Simulation summary

With HSE, we obtain for La2TeO6 [P2_1] a computed band gap of 5.0 eV. Measurements on La2TeO6 (P212121) find an optical gap of 4.3 eV (roughly, at an unstated temperature, from a diffuse-reflectance Tauc plot, on a powder).